Calculated properties

r2SCAN+rVV10 run on GaTe(20-1) (C2/m) grown on SrZrN2(10-14) (R-3m) finished: work of separation = 0.392 J m-2, shortest distance across the interface = 3.20 angstrom, interfacial dipole = 0.595 eV
PET-MAD-S 1.6+D3(BJ) (machine-learned potential) run on TeZn (space group P4_2/mnm, No. 136) (remark: without LO-TO splitting) finished: highest optical phonon frequency at Γ = 204 cm⁻¹ [measured: TeZn (zinc blende, F-43m): highest zone-centre phonon 177 cm⁻¹ (single crystal, 300 K, off-resonance Raman)]
MACE-MPA-0 (machine-learned potential) run on MnFeAl2 (space group P4/mmm), +2% biaxial strain in the (100) plane, other dimensions held finished: minimum optical phonon frequency ω_min at the Γ point (imaginary modes negative) = 168.8 cm⁻¹
DFT-r2SCAN run on Pt2Rh8Sn (space group C2/m, No. 12) finished: plasma energy = 3.79 eV, RMS Fermi velocity = 2.54 ×10⁵ m/s, bulk resistivity × electron mean free path = 9.50 ×10⁻¹⁶ Ω m², smallest principal plasma frequency = 3.33 eV, largest principal plasma frequency = 4.30 eV, product of bulk resistivity and mean free path (ρ0λ) along the optimal axis = 7.32 ×10⁻¹⁶ Ω m²
r2SCAN+U run on corundum-type Co2O3 finished: valence-band hole effective mass within the ab plane = 5.5 m0, hole effective mass along the c axis = 2.6 m0
DFT-PBEsol run on K2RbTlI4 (space group P2/m) finished: minimum optical phonon frequency ω_min at the Γ point (imaginary modes negative) = 22.57 cm⁻¹, direction-averaged optical dielectric constant = 3.494, mean long-wavelength refractive index = 1.869
DFT-r2SCAN run on Lu15O24Y (space group C2, No. 5) finished: zz component of the Y electric-field-gradient tensor in its principal axis system = -6.88 ×10²¹ V/m², electric field gradient asymmetry η at the yttrium nucleus = 0.53
DFT-r2SCAN run on Ag3Na2O6Os (space group C2/m, No. 12), 189Os Mössbauer spectrum finished: Os Mössbauer isomer shift with respect to the ¹⁸⁹Ir source = -1.76 mm/s
DFT (LDA) run on Ir2Si3 (space group P-3m1, No. 164), using the Co2Si3 cell parameters finished: electronic DOS in a window of about ±0.2 eV centered on the Fermi energy = 0.186 states/eV per atom
DFT-r2SCAN run on GeSi2O6 (space group C2/c) finished: formation energy = -2.58 eV per atom
r2SCAN+U run on Fe2O10P3 (space group P2_1/m, No. 11) finished: largest site-resolved magnetic moment = 3.76 μB, magnetization = 0.00 T, energy of the lowest non-ferromagnetic order relative to the ferromagnetic state = -6 meV per magnetic atom
r2SCAN+rVV10 run on R-3m Ba3Nb2O8(0001) on C2/m NiPS3(001) finished: work of separation = 0.33 J m-2, shortest distance across the interface = 3.53 angstrom, interfacial dipole = -0.46 eV